Crystal	Space group	System	Theory	Remark	Result	lab value
beta-SiB$_{3}$	-	-	DFT (r2SCAN)	-	ω$_{LO}$,max 1080 1/cm	-
Sc$_{5}$Sn$_{3}$	P6$_{3}$/mcm, #193	-	the RPA on formation and cohesion (on r2SCAN's orbitals)	from white Sn	formation energy from exact exchange plus RPA correlation (EXX+RPA) -0.77 eV/atom	-
Ti2Fe2IrPdAl2	P-4m2	-	DFT (r2SCAN)	-	plasma frequency 2.74 eV; v$_{F}$,rms 3.39 ×10⁵ m/s; ρ$_{0λ}$ product 24.0 ×10⁻¹⁶ Ω m²; ω$_{p}$,min 2.69 eV; highest plasma frequency ω$_{p}$ in any direction 2.76 eV; product of bulk resistivity and mean free path (ρ$_{0λ}$) along the optimal axis 23.7 ×10⁻¹⁶ Ω m²	-
Na2MnCl4	Pbam	at 300 K	r2SCAN+U	-	κ$_{L}$ along a 0.92 W m-1 K-1; κ$_{L}$,b 0.92 W m-1 K-1; lattice thermal conductivity κ$_{l}$ in the c direction 1.6 W m-1 K-1	-
Cr$_{3}$MnB$_{4}$	Pmm2, #25	-	DFT (r2SCAN)	-	minimum B–B interatomic distance 1.78 Å; minimum chromium–boron bond distance d$_{min}$ 2.15 Å; minimum manganese–boron bond distance d$_{min}$ 2.15 Å	-
Pt$_{2}$VS$_{6}$	P$\bar{1}$, #2	-	r2SCAN+rVV10	-	energy above the hull (EAH) 61 meV per atom; cohesive energy per atom 4.55 eV/atom; density 6.02 g/cm^3; formation energy with SOC -0.592 eV/atom	-
In3Se4	C2/m	-	r2SCAN+rVV10	-	perceptual lightness L* 64; CIE a* -4; b* coordinate in CIELAB colour space 1; C* 4	-
Sc8RhGa3	P63mc	-	DFT (r2SCAN)	-	solar absorptance at zero transmittance 45 %; visible light transmittance of a 10 nm film 25 %; hyperbolic bandwidth 0.00 eV; absorptive part ε$_{2}$ of the interband dielectric function averaged from 800 to 2500 nm 38	-
ScPtSn	P63mc	-	LAK	-	calculated energy band gap 0.00 eV	-
HfTiS4	Pmn21	-	hybrid DFT (HSE06)	doubtful: it includes the strain energy of another functional's geometry	formation energy per atom -1.44 eV/atom	-
Hf$_{2}$Co$_{3}$Si	P6$_{3}$/mmc, #194	-	DFT (PBEsol)	-	electronic DOS in a window of about ±0.4 eV centered on the Fermi energy 0.834 states/eV per atom; G$_{VRH}$ 99.83 GPa; E$_{Hill}$ 258.6 GPa; c$_{11}$ 391.5 GPa; c$_{12}$ 103.4 GPa; c$_{13}$ 131.4 GPa	-
Th$_{3}$Co$_{3}$Sb$_{4}$	I$\bar{4}$3d, #220	-	DFT (r2SCAN)	-	plasma frequency 0.94 eV; v$_{F}$,rms 0.95 ×10⁵ m/s; ρ$_{0λ}$ product 57.8 ×10⁻¹⁶ Ω m²; spin polarisation of the current -100 %	-
Ba$_{2}$LaNbO$_{6}$	C2/m, #12	electrons as charge carriers	r2SCAN + SOC	-	thermopower S with 1e+18 carriers/cm³ at 900 K -751 uV/K; thermopower S with 1e+19 carriers/cm³ at 900 K -553 uV/K; thermopower S with 1e+20 carriers/cm³ at 900 K -357 uV/K; thermopower S with 1e+21 carriers/cm³ at 900 K -175 uV/K	-
BaSn$_{2}$Te$_{3}$	P$\bar{3}$m1, #164	-	revTPSS	-	orientationally averaged effective hole mass (harmonic average) 0.222 m_0	-
KCo$_{2}$As$_{2}$	I4/mmm, #139	-	r2SCAN+rVV10	-	transport spin polarisation P$_{t}$ (negative for minority spin) 0.00 %; √⟨v_F²⟩ 4.60 10⁵ m/s; ω$_{p}$,min over all directions 1.53 eV; ρλ 23.0 10⁻¹⁶ Ω m²; ρ$_{0λ}$ along the optimal transport axis 16.6 10⁻¹⁶ Ω m²; resistivity–mean free path product along the least favorable axis 101.0 10⁻¹⁶ Ω m²	-
BaNa2HfSe3S	Cm	-	hybrid DFT (HSE06)	-	calculated direct gap E$_{g}$,dir 3.178 eV; orientationally averaged effective hole mass (harmonic average) 0.893 m_0	-
SrZrN2	R-3m	-	hybrid DFT (HSE06)	-	calculated energy band gap 1.17 eV	-
MgCoGa$_{4}$	Pmma, #51	-	DFT (r2SCAN)	-	Co 3d orbital occupancy per atom 8.1; mean energy of the filled cobalt 3d states measured from the Fermi level -1.85 eV; Ga 4s orbital occupancy per atom 1.1; mean energy of the filled gallium 4s states measured from the Fermi level -6.52 eV; Ga 4p orbital occupancy per atom 2.3; mean energy of the filled gallium 4p states measured from the Fermi level -3.98 eV	-
Tl$_{6}$HgTcP$_{8}$O$_{16}$F$_{16}$	C2/m, #12	-	r2SCAN+rVV10	-	compression modulus 21 GPa	-
(010)-oriented Tl$_{4}$Ta$_{2}$S$_{11}$ surface	P$\bar{1}$, #2	outermost layer S, subsurface Tl (out of TlS), S, S, S (out of TlS), Ta and S, from the bulk band edges	hybrid DFT (HSE06)	-	VBM depth below vacuum 5.34 eV	-
Zr$_{3}$Pd$_{5}$	P4/mmm, #123	-	DFT (r2SCAN)	-	minimum zirconium–palladium bond distance d$_{min}$ 2.76 Å; minimum Pd–Pd interatomic distance 2.84 Å	-
FePdSe$_{4}$	C2/m, #12	-	r2SCAN+rVV10	metallic, and in good metals electrons carry most of the heat	ratio of bulk modulus to shear modulus 2.22; longitudinal wave speed c$_{L}$ 3.56 km/s; v$_{t}$ 1.89 km/s; Debye sound velocity v$_{D}$ 2.11 km/s; T$_{Debye}$ 233 K; minimum lattice thermal conductivity 0.56 W m-1 K-1	-
LuInSe$_{2}$	R3m, #160	-0.5% isotropic strain within the (0001) plane	PET-MAD-S 1.6 (machine-learned potential)	-	volume per atom 27.5 A^3/atom	-
BaB$_{2}$S$_{3}$O$_{13}$	Pnma, #62	neutral oxygen-site vacancy, 4c site (0.05, 0.25, 0.96), under O-rich conditions	DFT (r2SCAN)	-	formation enthalpy 2.24 eV	-
Y$_{2}$AuAl$_{6}$Ge$_{4}$	R$\bar{3}$m, #166	-	DFT (r2SCAN)	-	ρλ product along the least favorable axis 159 ×10⁻¹⁶ Ω m²	-
Ca$_{3}$LaSi$_{8}$	P$\bar{4}$m2, #115	-	DFT (r2SCAN)	-	perceptual lightness L* 75; CIE a* 3; b* coordinate in CIELAB colour space 4; C* 5	-
ZrSiO$_{4}$(110)/RbHoSe$_{2}$(10$\bar{1}$4) interface	-	-	r2SCAN+rVV10	-	work per unit area to separate the interface into two free surfaces 0.547 J m⁻²; minimum distance across the interface d$_{min}$ 2.39 Å; interfacial dipole energy 0.524 eV	-
NiAlGe	F-43m	+0.8% uniaxial strain along [110]	DFT (r2SCAN)	-	lowest optical-branch frequency at the BZ center (negative for an imaginary mode) 207.6 1/cm	-
BaRhGa$_{3}$	Imma, #74	-	DFT (r2SCAN)	-	plasma frequency 2.02 eV; v$_{F}$,rms 3.19 ×10⁵ m/s; ρ$_{0λ}$ product 40.9 ×10⁻¹⁶ Ω m²; ω$_{p}$,min 1.95 eV; highest plasma frequency ω$_{p}$ in any direction 2.06 eV; product of bulk resistivity and mean free path (ρ$_{0λ}$) along the optimal axis 39.3 ×10⁻¹⁶ Ω m²	-
NdFeO3	Pnma	-	r2SCAN+rVV10	-	volume per atom 11.8 A^3/atom	volume = 11.82 Å³/atom (293 K, diffraction)
Sb$_{2}$S$_{3}$	C2/m, #12	holes	HSE06 + SOC	-	thermopower S with 1e+18 carriers/cm³ at 900 K 689 uV/K; thermopower S with 1e+19 carriers/cm³ at 900 K 492 uV/K; thermopower S with 1e+20 carriers/cm³ at 900 K 297 uV/K; thermopower S with 1e+21 carriers/cm³ at 900 K 127 uV/K	-
SrLaAuS$_{3}$	Cmcm, #63	holes	r2SCAN + SOC	-	thermopower S with 1e+18 carriers/cm³ at 300 K 544 uV/K; thermopower S with 1e+19 carriers/cm³ at 300 K 349 uV/K; thermopower S with 1e+20 carriers/cm³ at 300 K 179 uV/K; thermopower S with 1e+21 carriers/cm³ at 300 K 77 uV/K	-